Calculated properties

| Crystal | Space group | System | Theory | Calculated lowest direct bandgap [eV] | observed |
|---|---|---|---|---|---|
| Hf2ZrS6 | #12 | biaxially strained by -3% in the (001) plane | PBE0@PBE | 2.241 | - |
| MgO | - | +0.8% uniaxial deformation along [001] | HSE06@PBE | 6.450 | unstrained MgO (Fm-3m): band gap 7.77 eV (reflectance) |